Simulation summary

Formula & Symmetry & System & Method & Remark & Calculated E_gap [eV] & observed \\
\hline
cesium gold chloride CsAuCl2 & R-3m & - & HSE06 & - & 4.97 & - \\
C6H12N5NaO5 & P-1 & - & r2SCAN+rVV10 & - & 3.02 & - \\
Mg2Ni3As & P63/mmc & (10-10) surface, 8.6 Å film & HSE06 & - & 0.00 & - \\
Tl2Pu3TeO12 & P-1 & - & r2SCAN+U & - & 0.72 & - \\
Ho4H9 & I4/mmm & - & r2SCAN & 4f levels left out & 0.00 & - \\
barium calcium molybdenum oxide BaCaMo4O8 & Amm2 & +3.6% strain along [001], no Poisson relaxation & r2SCAN & - & 0.00 & - \\
titanium ruthenium palladium antimonide Ti2RuPdSb2 & I-42d & - & r2SCAN & - & 0.79 & - \\
potassium gallium fluoride K3GaF6 & P21/c & - & r2SCAN & - & 7.11 & - \\
Ca3PtAu2 intermetallic & Cmmm & - & r2SCAN & - & 0.00 & - \\
sodium mercury iodide NaHgI & I4/mmm & - & HSE06 & - & 0.00 & - \\
CsDyZnSe3 & Cmcm & - & HSE06 & 4f levels left out & 3.01 & - \\
KDyMgCl6 & P-31c & - & HSE06 & 4f levels left out & 6.76 & - \\
KRbCd2Ir2Cl12 & C2 & -1% uniaxial strain along [100] & HSE06 & - & 3.80 & - \\
Mn2FeAs2 & Ibam & - & HSE06 & - & 0.00 & - \\
hafnium gallium nitride Hf2GaN & R-3m & - & HSE06 & - & 0.00 & - \\
Te & R-3m & - & HSE06 & - & 0.00 & Te (P3121): band gap = 0.33 eV (298 K) \\
potassium copper phosphide K3Cu3P2 & R-3m & P = 2 GPa & r2SCAN & - & 1.36 & - \\
ordered Rb0.5K2.5P & P3m1 & - & PBEsol & - & 0.21 & - \\
Cd2WVN4 & P-6m2 & - & r2SCAN & - & 0.00 & - \\
CrZrAs2 & P-3m1 & - & HSE06 & - & 0.00 & - \\
K2Pb2Ge2O7 & P-3 & - & r2SCAN+rVV10 & - & 3.39 & - \\
calcium yttrium mercury telluride CaY4Hg2Te2 & Cmce & - & r2SCAN+rVV10 & - & 0.00 & - \\
KScSeS & R3m & - & HSE06 & - & 2.45 & - \\
barium indium vanadium fluoride BaInVF6 & P3m1 & parallel spins & HSE06 & - & 3.16 & - \\
ordered Si0.5Ge0.5 & P-6m2 & - & WC & - & 0.25 & Si0.5Ge0.5 (alloy, amorphous): optical gap = 1.43 eV (film, hydrogenated a-Si,Ge:H, about 50 at.% Ge, magnetron sputtered, Tauc plot) \\
FeNiGe & P21/m & - & HSE06 & - & 0.00 & - \\
neodymium telluride NdTe2 & P4/nmm & - & r2SCAN+rVV10, corrected for spin-orbit coupling & 4f levels left out & 0.00 & band gap = 0.48 eV \\
2H-WTe2 & P63/mmc & P = 2 GPa & r2SCAN+rVV10 & - & 0.85 & WTe2 (1T', 6-layer polytype): band gap = 0.06 eV (quantum spin Hall monolayer on bilayer graphene/6H-SiC, scanning tunneling spectroscopy) \\
MgSiAs2 & P-42c & - & HSE06 & - & 1.02 & MgSiAs2 (I-42d): optical gap = 1.83 eV (at an unstated temperature) \\
barium titanium tantalum oxide Ba2Ti3Ta4O18 & P21/c & - & r2SCAN & - & 3.40 & - \\
Al3Ga5P2Sb6 & Pm & - & PBEsol & - & 0.00 & - \\
Li2EuGeS4 & I-42m & - & HSE06 & - & 1.66 & band gap = 2.54 eV (tetragonal) \\